r2SCAN predicts that Ti3In2Al (P4/mmm) has a largest spin moment within a sphere of 1.06 μB. r²SCAN+U+rVV10 gives MgCoCl4 (P2/m) a largest spin moment within a sphere of 2.68 μB. r2SCAN predicts that CaMg2MnS4 (calcium magnesium manganese sulfide) (I4/mmm) has a largest spin moment within a sphere of 4.31 μB. r2SCAN predicts that intermetallic La2FeIn8 (P4/mmm) has a largest spin moment within a sphere of 2.72 μB. r²SCAN+rVV10 predicts that RbMnAs (rubidium manganese arsenide) (P4/nmm) has a largest spin moment within a sphere of 4.09 μB. Experimentally, it has an ordered moment of 4.05 μB (powder, for Mn, 10.6 K, neutron diffraction). r2SCAN predicts that Ti6NbSb (titanium niobium antimonide) (Amm2) has a largest spin moment within a sphere of 0.79 μB. r2SCAN predicts that FeRhIr (P3m1) has a largest spin moment within a sphere of 3.13 μB. r2SCAN gives Fe2RuGaC (iron ruthenium gallium carbide) (P4/mmm) a largest spin moment within a sphere of 2.28 μB and a best other order less best altermagnet of -252 meV per magnetic atom. r²SCAN+rVV10 gives NbVTe4 (P2/m) a largest spin moment within a sphere of 1.77 μB. r2SCAN gives intermetallic Nb2Co2Pt (P4/mbm) a largest spin moment within a sphere of 0.69 μB, a mean spin splitting in the top 1 eV of filled states of 0.062 eV, a mean spin splitting in the bottom 1 eV of empty states of 0.064 eV and a largest spin polarisation of a current of 38 %. r2SCAN gives V12Ga3Si (vanadium gallium silicide) (Pmmm) a largest spin moment within a sphere of 1.07 μB. r2SCAN predicts that MnCu5Al2 (P4/mmm) has a largest spin moment within a sphere of 3.73 μB. r2SCAN predicts that LaMnFeP2 (lanthanum manganese iron phosphide) (I-4m2) has a largest spin moment within a sphere of 3.09 μB. r²SCAN+U gives Li3Cr2O5 (lithium chromium oxide) (P-1) a largest spin moment within a sphere of 2.34 μB. r²SCAN+U gives Sr2CoRhO5 (strontium cobalt rhodium oxide) (Cmc21) a largest spin moment within a sphere of 2.69 μB and a best other order less best altermagnet of -73 meV per magnetic atom. r²SCAN+U predicts that Ag3Mn(PO4)2 (P-1) has a largest spin moment within a sphere of 3.37 μB. r2SCAN gives Ti3VN4 (Pm-3m) a largest spin moment within a sphere of 1.53 μB. r2SCAN gives MgZrMn2Ge2 (P4mm) a largest spin moment within a sphere of 3.52 μB and a best other order less best altermagnet of -45 meV per magnetic atom. r²SCAN+U gives cubic MnKCl3 a largest spin moment within a sphere of 4.45 μB. When MnKCl3 (orthorhombic, Pnma) is measured, the ordered moment is 3.78 μB (for Mn, 1.4 K). r2SCAN predicts that WFe2B4 (tungsten iron boride) (Immm) has a largest spin moment within a sphere of 1.84 μB. r²SCAN+rVV10 predicts that K2CeBiSe4 (potassium cerium bismuth selenide) (P2/m) has a largest spin moment within a sphere of 1.02 μB. r2SCAN predicts that Tc2O5 (technetium oxide) (C2/c) has a largest spin moment within a sphere of 0.53 μB and a best other order less best altermagnet of -4.4 meV per magnetic atom. r2SCAN predicts that Ba5MnN5 (barium manganese nitride) (C2/m) has a largest spin moment within a sphere of 0.74 μB. r2SCAN predicts that Y6NbO12 (yttrium niobium oxide) (R-3) has a largest spin moment within a sphere of 0.41 μB.